DFT results

compound	space group	case	method	remark	result	experimental value
orthorhombic Fe$_4$O$_5$	Cmcm	-	r²SCAN+U	-	log moment slope with log volume 0.07; hydrostatic bulk modulus 187 GPa	bulk modulus = 201 GPa (high-pressure Fe4O5, powder, 300 K, synchrotron XRD in diamond-anvil cell)
hexagonal ScCuPb	P6$_3$mc	-	r²SCAN	-	net magnetic moment 0.00 μB per atom	-
hexagonal YbCuBi	P6$_3$mc	-	r²SCAN	-	absorption of a small sphere in water (400 to 700 nm) 8.4 μm²/μm³; absorption of a small sphere in water (700 to 1350 nm) 4.5 μm²/μm³	-
rhombohedral Ca$_4$IrO$_6$	R$\bar{3}$c	Rh substitutional on Ir, 1 in 4	r²SCAN	-	substitution energy -0.47 eV	-
tetragonal Ba$_2$Ca$_2$SbAsO	I4mm	-	r²SCAN and r²SCAN+rVV10	-	electronic permittivity 7.78; ionic permittivity 12.2; refractive index 2.79; birefringence 0.281; reflectance below the gap 0.223; electronic polarisability 32.8 Å³ per formula unit	-
Sr2SiO4	P21/m	-	r²SCAN	-	r2SCAN gap without the coupling 4.99 eV	-
Fm$\bar{3}$m LiI (100) on Fm$\bar{3}$m CsF (100)	-	-	r²SCAN+rVV10	-	work of separation 0.169 J/m²; shortest distance across 3.96 Å; interface dipole 0.473 eV	-
tetragonal scheelite BiVO4	I41/a	V vacancy	r²SCAN with HSE06 band edges	-	unpaired electrons (charge +3) 0.00; unpaired electrons (charge +2) 1; unpaired electrons (charge -1) 2; unpaired electrons (charge -5) 0.00	-
BaSbI	Cmcm	-	r²SCAN+rVV10	-	mean Bader charge (Ba) 1.36 e; mean Bader charge (Sb) -0.60 e; mean Bader charge (I) -0.76 e	-
V2Co	P42/mnm	-	r²SCAN	-	largest spin moment within a sphere 0.88 μB; mean spin splitting in the top 1 eV of filled states 0.021 eV; mean spin splitting in the bottom 1 eV of empty states 0.019 eV; best other order less best altermagnet 1.9 meV per magnetic atom	-
orthorhombic Ba$_4$PtTi$_2$O$_{10}$	Cmce	electrons as charge carriers	HSE06 with spin–orbit coupling	-	Seebeck coefficient at 600 K (doping 1e+18 per cm³) -697 μV/K; Seebeck coefficient at 600 K (doping 1e+19 per cm³) -498 μV/K; Seebeck coefficient at 600 K (doping 1e+20 per cm³) -301 μV/K; Seebeck coefficient at 600 K (doping 1e+21 per cm³) -115 μV/K	-
hexagonal Y$_4$GaN$_3$	P6$_3$/mmc	-	r²SCAN	-	calculated band gap 0.00 eV	-
rhombohedral Li$_8$TaNb$_7$O$_{24}$	R3	(10$\bar{1}$0) surface, terminated by 4 O, with Li$_4$Nb$_4$O$_4$ beneath, from the bulk band edges	r²SCAN	-	surface electron affinity 3.71 eV	-
rhombohedral Mg$_2$Zr$_2$Pt$_3$	R3m	-	r²SCAN	-	electrons per atom (filled shells, Zr 4d) 3.1; band centre from the Fermi level (filled shells, Zr 4d) -2.90 eV; electrons per atom (filled shells, Pt 5d) 9.0; band centre from the Fermi level (filled shells, Pt 5d) -4.11 eV	-
orthorhombic ordered Fe$_2$As$_{0.5}$P$_{0.5}$	Imma	-	HSE	not the ground state; doubtful: it relaxed to a cell whose proportions differ from the given one's by over 8%	density of states within about 0.4 eV of the Fermi level 0.290 states/eV per atom; spin polarisation near the Fermi level -11.70 %; largest spin moment on one atom 3.388 μB	-
orthorhombic Mg$_{14}$CoCrO$_{16}$	Pmmm	-	r²SCAN+U	-	quadrupole coupling size (Cr) 9.99 MHz; highest NQR line (Cr) 5.00 MHz	-